Computed values

Compound, Symmetry, Case, Theory, Volume [Å³ per atom], experimental value
In3As2, P-3m1, -, r2SCAN, 27, -
SiSe, Cmc21, -, optB86b-vdW, 24, -
Ca2CeMoO6, "P2_1/c, No. 14", -, r²SCAN+U, 13, -
Si2ON2, Cmc21, -, r2SCAN, 12, volume = 11.70 Å³/atom (diffraction)
Cu2SiO4, I-42d, +0.8% biaxial strain in the (001) plane, r²SCAN+D4, 11, -
Ag4NiMnAl2O8, "P2/m, No. 10", -, r²SCAN+U, 11, -
MoAs, "P4/nmm, No. 129", -, HISS, 15, -
ZnBe2Te3, "Imm2, No. 44", -, r²SCAN+rVV10, 24, -